Simulation summary

* C22H18N2O2S4 in P21/c: r²SCAN+D3(BJ) calculated direct gap E<sub>g</sub>,dir 1.528 eV
* Li2BaSiS4 in I-42m, on the lattice of Li2RaSiS4: HSE calculated direct gap E<sub>g</sub>,dir 3.777 eV
* ordered Sr<sub>1.5</sub>Ca<sub>0.5</sub>NBr in #166: vdW-DF3-opt1 calculated direct gap E<sub>g</sub>,dir 1.218 eV
* BaSiBr<sub>6</sub> in #225: rSCAN calculated direct gap E<sub>g</sub>,dir 1.832 eV
* ordered Ga<sub>0.25</sub>Sc<sub>0.25</sub>In<sub>0.5</sub>N in #65: HSE calculated direct gap E<sub>g</sub>,dir 1.986 eV
* Zn<sub>2</sub>BaCs<sub>2</sub>Se<sub>3</sub>S in #8: GGA-PBEsol calculated direct gap E<sub>g</sub>,dir 1.647 eV
* FeSi-type RuGe, uniaxial strain ε = +2% along [111]: GW (G0W0 from HSE06) (remark: doubtful) calculated direct gap E<sub>g</sub>,dir 0.590 eV; vs observed: unstrained RuGe (B20 cubic, P213): band gap 0.15 eV (ceramic, electrical resistivity)
* Ba<sub>4</sub>N<sub>2</sub>HBr in #166, (11-20) facet, film thickness 6.0 Å: r²SCAN calculated direct gap E<sub>g</sub>,dir 1.110 eV